## Li2AgBiBr6 (C2, monoclinic)
r2SCAN+rVV10 results
hole mass along an axis tilted 8° from [101]: 1.9 m₀
hole effective mass along [010]: 2.1 m₀
hole mass along an axis tilted 8° from [10−1]: 5.3 m₀

## Rb2Cu2NpTe4 (C2/m, monoclinic)
r2SCAN+rVV10 results
hole effective mass along [010]: 0.34 m₀
a-axis hole effective mass: 7.4 m₀

## CaSnF6 (R-3, rhombohedral)
r2SCAN results
effective hole mass parallel to the ab plane: 16 m₀
m_h* along c: 15 m₀

## Ag3IBr2 (Imm2, orthorhombic)
r2SCAN+rVV10 results
a-axis hole effective mass: 0.80 m₀
m_h* along c: 1.3 m₀
hole effective mass along [010]: 1.8 m₀

## MnW(PO4)2 (P2_1/m, monoclinic)
r2SCAN+U results
a-axis hole effective mass: 3.4 m₀
hole effective mass along [010]: 5.5 m₀
hole effective mass perpendicular to the ab plane: 37 m₀

## Ba2MnSe3 (Cmcm)
r2SCAN+rVV10 results
m_h* along c: 1.9 m₀
hole effective mass along [010]: 5.0 m₀
a-axis hole effective mass: 15 m₀

## C12H12GdNaO12 (C2221)
r2SCAN+rVV10 results
m_h* along c: 1.1 m₀

## LiFePuO6 (P42nm)
r2SCAN results
effective hole mass parallel to the ab plane: 16 m₀
m_h* along c: 16 m₀

## Mo3S7Cl4 (P21/c)
r2SCAN+rVV10 results
hole effective mass along [010]: 13 m₀
effective mass of holes at 14° to the a-axis: 19 m₀

## Sc2H2BrCl3 (P3m1)
r2SCAN+rVV10 results
effective hole mass parallel to the ab plane: 1.9 m₀
m_h* along c: 1.5 m₀

## cadmium selenide (CdSe) (P6_3/m, hexagonal)
r2SCAN+rVV10 results
effective hole mass parallel to the ab plane: 1.9 m₀
m_h* along c: 0.26 m₀
lab value: CdSe (wurtzite, P63mc): hole mass = 0.45 m_e (in the basal plane, A valence band), hole mass = 1.1 m_e (along c, A valence band)

## C22H24Er2O16 (P-1, triclinic)
r2SCAN+rVV10 results
effective mass of holes at 10° to the a-axis: 2.7 m₀
hole effective mass at 7° from the c axis: 8.4 m₀

## SiPF (P3m1, trigonal)
r2SCAN+rVV10 results
effective hole mass parallel to the ab plane: 0.91 m₀
m_h* along c: 3.2 m₀

## SrCaAg2Br6 (R3, rhombohedral)
r2SCAN+rVV10 results
effective hole mass parallel to the ab plane: 1.5 m₀
m_h* along c: 0.97 m₀

## NiSc7I12 (R-3, rhombohedral)
r2SCAN+rVV10 results
effective hole mass parallel to the ab plane: 7.3 m₀
m_h* along c: 12 m₀

## AgZnAsO4 (I-4, tetragonal)
r2SCAN results
effective hole mass parallel to the ab plane: 1.7 m₀
m_h* along c: 27 m₀

## Cs2NaLuBi2 (Ibam, orthorhombic)
r2SCAN+rVV10 results
m_h* along c: 0.60 m₀
a-axis hole effective mass: 1.0 m₀
hole effective mass along [010]: 38 m₀

## gallium iodate (Ga(IO3)3) (P6_3, hexagonal)
r2SCAN results
effective hole mass parallel to the ab plane: 21 m₀
m_h* along c: 6.1 m₀

## Na2TlInF6 (R3, rhombohedral)
r2SCAN results
effective hole mass parallel to the ab plane: 3.9 m₀
m_h* along c: 4.6 m₀

## Cr4V2O9 (P-3c1)
r2SCAN+U results
effective hole mass parallel to the ab plane: 30 m₀
m_h* along c: 17 m₀

## LiWP2O7 (P2_1, monoclinic)
r2SCAN+U results
m_h* (2° from a*): 11 m₀
hole effective mass along [010]: 13 m₀
hole effective mass at 2° from the c axis: 26 m₀

## Tl2CaCl3F (Immm)
r2SCAN+rVV10 results
hole effective mass along [010]: 0.64 m₀
a-axis hole effective mass: 0.66 m₀
m_h* along c: 2.9 m₀

## C6H8ClNO2 (P-1, triclinic)
r2SCAN+rVV10 results
hole mass along an axis tilted 22° from [110]: 1.4 m₀
hole mass along an axis tilted 19° from [1−10]: 2.7 m₀
effective mass of holes at 3° to the ab-plane normal: 12 m₀

## Li2AgBi3Se6 (C2/m)
r2SCAN results
hole effective mass along [010]: 0.26 m₀
m_h* along c: 0.34 m₀
effective hole mass m_h along the reciprocal axis a*: 6.7 m₀

## LiAgAl2Te4 (I-4, tetragonal)
r2SCAN+rVV10 results
effective hole mass parallel to the ab plane: 0.82 m₀
m_h* along c: 0.71 m₀

## germanium monosulfide (GeS) (Cmcm, orthorhombic)
r2SCAN+rVV10 results
a-axis hole effective mass: 0.099 m₀
m_h* along c: 0.13 m₀
hole effective mass along [010]: 0.54 m₀
lab value: GeS (orthorhombic layered, Pnma): hole mass = 1.59 m_e (along b, 77 K, ARPES), hole mass = 2.44 m_e (along c, 77 K, ARPES)

## Nb3SeICl6 (P3m1, trigonal)
r2SCAN+rVV10 results
effective hole mass parallel to the ab plane: 9.5 m₀
m_h* along c: 5.8 m₀

## Bi3InTe6 (R3m)
r2SCAN+rVV10 results
effective hole mass parallel to the ab plane: 0.43 m₀
m_h* along c: 1.0 m₀

## Hg3SnTe2F6 (P-3m1)
r2SCAN+rVV10 results
effective hole mass parallel to the ab plane: 1.9 m₀
m_h* along c: 1.7 m₀

## Nb3TeI4Cl3 (P3m1, trigonal)
r2SCAN+rVV10 results
effective hole mass parallel to the ab plane: 8.7 m₀
m_h* along c: 11 m₀

## KCeSiSe4 (P21)
r2SCAN+rVV10 results
hole effective mass along [010]: 24 m₀

## YPSe3S (P-1, triclinic)
r2SCAN+rVV10 results
m_h* (2° from b*): 0.97 m₀
hole mass along an axis tilted 20° from [101]: 2.0 m₀
m_h* (22° from a*): 6.9 m₀